DFT results

compound, space group, system, functional, result, measured
LiCoO2, P-1, -, HSE06, computed smallest valence-to-conduction band separation at the same k-point 2.76 eV, -
ZrNbP, No. 62, -, r2SCAN, mass density 6.97 g cm⁻³; energy relative to competing phases -107 meV/atom; cohesion energy 6.37 eV per atom; DOS at EF 0.45 per eV per atom, -
B20 NiSi, P213, -, "PBEsol, Reuss's bound at 300 K", PBEsol-calculated K_Reuss at room temperature 189 GPa, "bulk modulus 161 GPa (powder, diamond anvil cell XRD at room temperature)"
LiCuFe₂S₄, No. 82, -, r2SCAN, mass density 3.45 g cm⁻³; cohesion energy 4.07 eV per atom, -
ScMn2Sn, Fm-3m, -, r2SCAN, net magnetization 0.00 μB/atom, -
spinel MgGa₂O₄, -, -, PBE, CBM effective mass 0.29 m₀, -
La₃TaAs₅, No. 176, non-spin-polarized, r2SCAN, mass density 7.59 g cm⁻³; cohesion energy 5.13 eV per atom; DOS at EF 0.20 per eV per atom, -
GdPd2PtB, P4mm, -, r2SCAN, "maximum local magnetic moment 7.01 μB; magnetic polarization J 0.00 T; abs(P(EF)) 0.0 %; lowest energy among non-FM spin configurations, referenced to FM -4 meV per magnetic atom", -